formula	space group	system	functional	bulk modulus [GPa]	measured
VPd₃	Pm3̄m, cubic	-	r2SCAN meta-GGA	183	VPd3 (I4/mmm): bulk modulus 180.3 GPa (ultrasonic sound velocities at 10 MHz)
Hf₂MnIr₂NiAl₂	P4̄m2, tetragonal	at the lattice parameters of Ti₂MnIr₂NiAl₂	DFT (PBEsol)	309	-
ScZr₃Sn	P1̄, triclinic	-	r2SCAN meta-GGA	92	-
VNi₆Sb	P4/mmm, tetragonal	-	r2SCAN meta-GGA	205	-